Computed values

Within optB86b-vdW, orthorhombic calcium zirconium oxide [Pnma] is found to have an elastic stiffness coefficient c33 of 257 GPa, an elastic stiffness coefficient c44 of 80.7 GPa and an elastic stiffness coefficient c66 of 92.3 GPa.
Within r2SCAN+D4, body-centered cubic sodium is found to have an elastic stiffness coefficient c33 of 8.8 GPa, an elastic stiffness coefficient c44 of 6.4 GPa and an elastic stiffness coefficient c66 of 6.4 GPa. Experimentally, it has a C44 of 4.31 GPa (single crystal, 300 K).
VCuAs [P4/nmm] was studied in PBEsol, where its elastic stiffness coefficient c33 equals 306.8 GPa, its elastic stiffness coefficient c44 equals 34.87 GPa, its maximum zone-centre phonon frequency ω_max of the modelled cell equals 335.1 cm-1, its Poisson's ratio νH in the Hill approximation equals 0.349, its polycrystalline longitudinal sound velocity equals 5.261 km/s and its polycrystalline transverse sound velocity equals 2.535 km/s.
Within SCAN, YbAgGe [P-62m] is found to have an elastic stiffness coefficient c33 of 115 GPa, an elastic stiffness coefficient c44 of 55.2 GPa and an elastic stiffness coefficient c66 of 34.2 GPa. Experiment gives it a C33 of 39.7 GPa (ZrNiAl type, single crystal, 4.2 K, ultrasonic phase comparison), a C44 of 34.4 GPa (hexagonal, single crystal, 4.2 K, zero field, ultrasonic phase comparison) and a C66 of 25 GPa (ZrNiAl type, single crystal, 4.2 K, ultrasonic phase comparison).